Hf4AuSiC2 (P-6m2) by DFT-r2SCAN => volume 15.9 Å³ per atom
Y2Ga3N5 (Imm2) by DFT-PBEsol => volume 12.6 Å³ per atom
LiSrAl3N4 (P-1) by revPBE => volume 12.0 Å³ per atom
CdCN2 (R-3m), biaxial ε∥ = -1%, (0001) plane by r2SCAN+D3(BJ)-ATM => volume 12.9 Å³ per atom; vs experimental value: unstrained CdCN2 (R-3m): volume = 13.10 Å³/atom (diffraction)